DFT results

CuPdTa (space group P-6m2) by r2SCAN meta-GGA -> heat of formation -0.15 eV per atom
BaBeUS4 (space group P21/m) by r2SCAN meta-GGA -> n-type DOS effective mass 5.9 m_e, effective conduction band density of states (300 K) 3.6e+20 per cm³, gap to the next-higher conduction band in the same spin channel 0.03 eV, separation between the spin-up and spin-down conduction band minima 0.76 eV, hole effective mass 4.0 m_e, density-of-states mass m$_{d}$* for holes 3.5 m_e
C$_{2}$H$_{10}$Cl$_{2}$N$_{2}$ (space group P2$_{1}$/c) by r2SCAN + spin-orbit coupling -> valence-band spin-splitting energy 0.00 meV, VB spin-splitting coefficient α 0.00 eV Å, conduction-band spin splitting 0.00 meV, spin-splitting strength α in the conduction band 0.00 eV Å
tetragonal NdMn2Si2 (space group #139) by r2SCAN meta-GGA -> mean atoms-in-molecules (AIM) charge on Nd 1.52 e, mean atoms-in-molecules (AIM) charge on Mn 0.33 e, mean atoms-in-molecules (AIM) charge on Si -1.09 e
O$_{6}$Pm$_{2}$PrRb$_{3}$ (space group C2/m) by r2SCAN meta-GGA -> conduction-band effective mass 0.62 m_e
ZnSeO$_{4}$·H$_{2}$O (space group C2/c) by r2SCAN meta-GGA -> calculated energy band gap 3.68 eV
Zr6GaSb2 (space group P-62m) by r2SCAN meta-GGA -> mean atoms-in-molecules (AIM) charge on Zr 0.96 e, mean atoms-in-molecules (AIM) charge on Ga -1.96 e, mean atoms-in-molecules (AIM) charge on Sb -1.89 e
melt-quenched amorphous Ge$_{21}$Se$_{63.2}$Te$_{15.8}$ by HSE06 hybrid DFT (remark: a learned potential made the glass) -> calculated bandgap without tail states 2.039 eV
S$_{2}$Sb$_{2}$Te (space group R-3m), two-dimensional (2D) nanosheet, layer count 2 by PBEsol+D3 -> cleavage energy E$_{cl}$ 0.56 J/m2
AsGe$_{3}$LaRh$_{6}$ (space group P-6m2) by r2SCAN meta-GGA -> DOS at the Fermi level 0.31 per eV per atom
PaRu$_{3}$Sc$_{3}$ (space group R3m) by r2SCAN meta-GGA -> lowest Γ-point optical vibrational wavenumber 73 cm-1, ω$_{max}$(Γ) without LO-TO splitting 242 cm-1
delta-hafnium nitride, +2% isotropic strain within the (111) plane by MS-PBEl -> average volume per atom 11.8 Å^3/atom [expt.: unstrained HfN (Fm-3m): volume = 11.53 Å³/atom (diffraction)]
BaWTeO5F2 (space group P21/c), holes by r2SCAN + spin-orbit coupling -> highest power factor normalised by the relaxation time at room temperature 6.4 ×10¹⁰ W/(m K² s), highest power factor normalised by the relaxation time at 600 K 8.5 ×10¹⁰ W/(m K² s), highest power factor normalised by the relaxation time at 900 K 8.4 ×10¹⁰ W/(m K² s)
C$_{12}$H$_{16}$AuNS (space group P-1) by r2SCAN+rVV10 -> bulk modulus K 11 GPa
Ag$_{4}$Sn (space group C2/m) by rSCAN -> calculated energy band gap 0.00 eV
Ag$_{2}$CoCuO$_{4}$ (space group P2/m) by r2SCAN+U -> calculated energy band gap 0.39 eV